Simulation summary

PBEsol+DMFT run on Ti2Mn2VNiAl2 [P-4m2] finished: electronic heat capacity coefficient γ = 73.408 mJ/(mol K²)
PBEsol+DMFT run on Al5 Co2 Ni1 Ru2 (010) surface [Amm2], 4.1 Å thin film finished: electronic heat capacity coefficient γ = 74.64 mJ/(mol K²)
PBEsol+DMFT run on RhAuIn4 [P4/mmm] finished: electronic heat capacity coefficient γ = 6.708 mJ/(mol K²)
PBEsol+DMFT run on Mo4 Nb3 Ta1 [P4/mmm] finished: electronic heat capacity coefficient γ = 11.536 mJ/(mol K²)
PBEsol+DMFT run on Hf1 S1 Se5 V2 [P3m1] finished: electronic heat capacity coefficient γ = 54.162 mJ/(mol K²)
PBEsol+DMFT run on NbCo4Ti5 [P4/mmm] finished: electronic heat capacity coefficient γ = 46.01 mJ/(mol K²)
PBEsol+DMFT run on AlB2-type vanadium diboride (10-11) surface (VB2) [P6/mmm], 3.9 Å thin film finished: electronic heat capacity coefficient γ = 3.516 mJ/(mol K²)
PBEsol+DMFT run on LaFe2Si2N [Cmmm] (remark: not the ground state) finished: electronic heat capacity coefficient γ = 42.990 mJ/(mol K²)
PBEsol+DMFT run on molybdenum phosphide (MoP) [P-6m2] finished: electronic heat capacity coefficient γ = 2.002 mJ/(mol K²) [observed: Sommerfeld coefficient 2.38 mJ/(mol K²) (from the heat capacity, on a single crystal)]
PBEsol+DMFT run on Co1 Fe1 Ta1 Ti1 [F-43m], (001) plane strained biaxially by -1% finished: electronic heat capacity coefficient γ = 21.116 mJ/(mol K²)
PBEsol+DMFT run on Au2 Nb1 W1 [Pmmm], at the lattice parameters of NbWIr2 finished: electronic heat capacity coefficient γ = 9.788 mJ/(mol K²)
PBEsol+DMFT run on Fe2 Hf1 Sn1 [Fm-3m] finished: electronic heat capacity coefficient γ = 1.392 mJ/(mol K²)